Simulation summary

Q: What does r2SCAN meta-GGA give for GaNi$_{6}$Mo (P4/mmm, No. 123)?
A: The calculated band gap is 0.0 eV.

Q: What does r2SCAN meta-GGA give for In2AlP3 (Imm2) (on the lattice of In2AlAs3)?
A: The calculated band gap is 1.1 eV.

Task: estimate the DFT (PBEsol) result for Co$_{2}$Pd$_{3}$Fe$_{3}$ (Pmmm, No. 47).
Answer: calculated band gap 0.0 eV

Q: What does HSE06 hybrid DFT give for IrCo$_{2}$Br$_{8}$ (P$\bar{1}$, No. 2)?
A: The calculated band gap is 0.6 eV.

Task: estimate the HSE06 hybrid DFT result for MnO (manganese(II) oxide) (Cmc2$_{1}$, No. 36) ((001) in-plane biaxial strain of -1%).
Answer: calculated band gap 2.0 eV
Experimentally, unstrained MnO (Fm-3m) has a band gap of 4.1 eV (powder, O K-edge x-ray emission and absorption).

Task: estimate the GW (G0W0 from HSE06) result for WHfO$_{4}$ (Cmmm, No. 65).
Answer: calculated band gap 1.4 eV

Q: What does N12-SX give for Al$_{4}$N$_{3}$P (P$\bar{4}$3m, No. 215) ((001) in-plane biaxial strain of +0.75%)?
A: The calculated band gap is 0.5 eV.

Q: What does rev-vdW-DF2 give for AlAcO$_{3}$ (Pm$\bar{3}$m, No. 221)?
A: The calculated band gap is 4.1 eV.